Within r2SCAN+rVV10, TlAgGeBr4 (P21/m) is found to have a mean Bader charge (Tl) of 0.72 e, a mean Bader charge (Ag) of 0.47 e, a mean Bader charge (Ge) of 0.97 e and a mean Bader charge (Br) of -0.54 e.
Within r²SCAN, glassy 71HfO$_2$–13.5Al$_2$O$_3$–11.6La$_2$O$_3$–3.9Lu$_2$O$_3$ (mol%) (remark: a learned potential made the glass) is found to have a static dielectric constant of 16.306.
Within r²SCAN, the $\mathrm{Li_{Be}}$-$\mathrm{B_{Be}}$ complex in wurtzite BeO (P6$_3$mc, no. 186) (remark: B_Be–Li_Be(-6) can rearrange into a lower defect; some electrons of B_Be–Li_Be(-6) may be the host's own; B_Be–Li_Be(-6) may not be converged) is found to have a metastable transition level above valence band (-5/-6) of 8.57 eV.
NdTiTaO6 (Pna21) was studied in r2SCANh, where its static dielectric constant equals 51.2. Measurements on NdTiTaO6 (phase not stated) find a static permittivity of 43.1 (ceramic, microwave frequency).
Within r2SCAN+rVV10, BaZnBi2 (I4/mmm) is found to have an interband ε2 (0.5 eV) of 20, an interband ε2 (0.75 eV) of 10, an interband ε2 (1 eV) of 3.8, an interband ε2 (1.25 eV) of 3.1, an interband ε2 (1.5 eV) of 4.1 and an interband ε2 (2 eV) of 9.1.
Al$_5$RhNiSr (Imm2, no. 44) was studied in r²SCAN, where its states at the Fermi level equals 0.39 per eV per atom.
IrB$_3$ (P6$_3$/mmc, no. 194) was studied in r²SCAN, where its elastic constant (C11) equals 387 GPa, its elastic constant (C12) equals 198 GPa, its elastic constant (C13) equals 237 GPa, its elastic constant (C33) equals 680 GPa and its elastic constant (C44) equals 180 GPa.
Within r²SCAN, SnGa$_{12}$Mg$_6$ (R-3, no. 148) is found to have a volume of 19.8 Å³/atom.
Within HSE06, MoLa$_2$O$_6$ (P-1, no. 2) is found to have a calculated band gap of 2.11 eV. Measurements on MoLa2O6 (I-42m) find a band gap of 3.65 eV (powder, absorption edge from reflection spectrum).
Within r²SCAN, Y$_5$P$_4$O (I4, no. 79) is found to have a mean Bader charge (Y) of 1.85 e, a mean Bader charge (P) of -1.93 e and a mean Bader charge (O) of -1.51 e.
Rh$_2$MnMg (Fm-3m, no. 225) was studied in r²SCAN (remark: metallic, and in good metals electrons carry most of the heat), where its bulk over shear modulus equals 1.93, its longitudinal sound speed equals 5.56 km/s, its transverse sound speed equals 3.08 km/s, its mean sound speed equals 3.43 km/s, its Debye temperature equals 422 K and its minimum lattice thermal conductivity equals 1.1 W/(m K).
Within r²SCAN, BaPtCuAl5 (Imm2) is found to have a volume of 19.3 Å³/atom.
Within optPBE-vdW, Co substituting for Mg in MgO (Fm-3m) (1 in 27) is found to have a net spin moment of the cell of 3 μB and a largest spin moment on one atom of 2.531 μB.
the Cs$_2$TeO$_2$F$_4$(001) surface (C2/m, no. 12) was studied in band alignment in G0W0 (on r2SCAN's bands) (remark: about 0.9 eV more on a face of like energy), where its surface ionisation energy by G0W0 at the most stable face equals 8.09 eV and its surface electron affinity by G0W0 equals 1.16 eV.
Within r²SCAN, danburite (CaSi$_2$B$_2$O$_8$) is found to have a field gradient Vzz (Ca) of 1.25 ×10²¹ V/m², a field gradient's asymmetry (Ca) of 0.65, a quadrupole coupling size (Ca) of 1.23 MHz, a highest NQR line (Ca) of 0.252 MHz, a field gradient Vzz (Si) of 1.01 ×10²¹ V/m² and a field gradient's asymmetry (Si) of 0.72.
C9H5AsS2 (P21/c) was studied in r2SCAN+rVV10, where its field gradient Vzz (As) equals -18.0 ×10²¹ V/m², its field gradient's asymmetry (As) equals 0.46, its quadrupole coupling size (As) equals 135 MHz and its highest NQR line (As) equals 70.0 MHz.
Tb2Co(SO4)2(TeO3)2 (P-1) was studied in r2SCAN+U, where its rms displacement at 298 K (Tb, a) equals 0.083 Å, its rms displacement at 298 K (Tb, b) equals 0.078 Å, its rms displacement at 298 K (Tb, c) equals 0.080 Å, its rms displacement at 298 K (Co, a) equals 0.083 Å, its rms displacement at 298 K (Co, b) equals 0.088 Å and its rms displacement at 298 K (Co, c) equals 0.080 Å.
CrTiTaO6 (P42nm) was studied in r2SCAN+U, where its electrons per atom (filled shells, Cr 3d) equals 4.0, its band centre from the valence band top (filled shells, Cr 3d) equals -2.14 eV, its electrons per atom (filled shells, Ti 3d) equals 1.8, its band centre from the valence band top (filled shells, Ti 3d) equals -4.06 eV, its electrons per atom (filled shells, Ta 5d) equals 2.3 and its band centre from the valence band top (filled shells, Ta 5d) equals -4.63 eV.
the GaAu$_2$Mg(11-20) surface (P6$_3$/mmc, no. 194) was studied in r²SCAN, where its work function equals 4.58 eV.
Within MACE-MPA-0 (machine-learned potential), SnPdBa (P6$_3$/mmc, no. 194) is found to have a bulk modulus of 37 GPa.
wurtzite-derived MgGeN$_2$ (T = 300 K) was studied in r²SCAN, where its lattice thermal conductivity equals 65 W/(m K), its isotopically pure lattice thermal conductivity equals 72 W/(m K), its lattice thermal conductivity in 100 nm grains equals 22 W/(m K), its lattice thermal diffusivity equals 27 mm²/s, its isochoric heat capacity equals 2.41 MJ/(m³ K) and its heat capacity weighted anharmonic linewidth percent of frequency equals 0.41.
Within r2SCAN+rVV10, C$_3$H$_6$BrLiN$_2$ (P2$_1$/c, no. 14) is found to have an energy above hull of 216 meV/atom, a cohesive energy of 4.13 eV/atom and a density of 1.72 g/cm³.
The point defect $\mathrm{F_{Se}}$ in SnZnCu$_2$SeS$_3$ (P1, no. 1) (in the growth limit that most favours this defect) was studied in r2SCAN with HSE06 band edges (remark: further charges may be stable), where its formation energy with Fermi level at valence band top (charge +1) equals 0.62 eV and its formation energy with Fermi level at valence band top (charge -1) equals 2.02 eV.
The point defect $\mathrm{V_{Ag}}^{0}$ in pyrochlore AgSbO$_3$ (Ag-rich) was studied in r²SCAN (remark: Another defect let the crystal relax to a form that is 4 meV per atom lower, so the crystal is unstable at 0 K, and these numbers are for the undistorted form), where its unrelaxed formation energy equals 1.73 eV.
Within r²SCAN, Ce$_2$Te$_7$O$_{17}$Cl$_2$ (P2/c, no. 13) is found to have an energy above hull of 0.0 meV/atom, a cohesive energy of 4.29 eV/atom, a density of 5.09 g/cm³ and a formation energy with spin-orbit coupling of -1.611 eV/atom.
Within r²SCAN, the 99Ru Mössbauer resonance in Ru$_2$O$_2$F$_3$ (C2/c, no. 15) is found to have an isomer shift against Ru metal (Ru) of -0.49 mm/s, a quadrupole coupling (Ru) of -1.08 mm/s, a field gradient Vzz (Ru) of -14.0 ×10²¹ V/m² and a field gradient's asymmetry (Ru) of 0.25.
Within r²SCAN, CuNiCoGe (F-43m, no. 216) is found to have a volume of 11.4 Å³/atom.
Within r²SCAN, Ru$_6$Fe$_2$TaTi$_3$Ge$_4$ (R-3m, no. 166) is found to have a formation energy of -0.55 eV/atom.
Within r²SCAN, the Al$_4$BaO$_7$(31-1) surface (C2/c, no. 15) (terminated by O (out of AlO) over a half-occupied layer of O, Al (out of AlO) and O) is found to have an outer atoms move out from slab middle (O) of -0.87 Å.
Within r2SCAN and HSE06, CuMg$_2$P$_2$O$_8$ (P-1, no. 2) is found to have an electronic permittivity of 2.75, an ionic permittivity of 3.34, a refractive index of 1.66, a birefringence of 0.110, a reflectance below the gap of 0.061 and an electronic polarisability of 12.6 Å³ per formula unit.
Within r²SCAN, Ir$_4$Sc$_3$Si$_4$ (Immm, no. 71) is found to have an interband ε2 (0.5 eV) of 34, an interband ε2 (0.75 eV) of 31, an interband ε2 (1 eV) of 27, an interband ε2 (1.25 eV) of 24, an interband ε2 (1.5 eV) of 21 and an interband ε2 (2 eV) of 17.
Within r2SCAN+rVV10, Th$_2$NaCs$_3$Te$_6$ (C2/m, no. 12) is found to have a field gradient Vzz (Na) of 0.60 ×10²¹ V/m², a field gradient's asymmetry (Na) of 0.07, a quadrupole coupling size (Na) of 1.51 MHz, a highest NQR line (Na) of 0.758 MHz, a field gradient Vzz (Th) of 8.58 ×10²¹ V/m² and a field gradient's asymmetry (Th) of 0.90.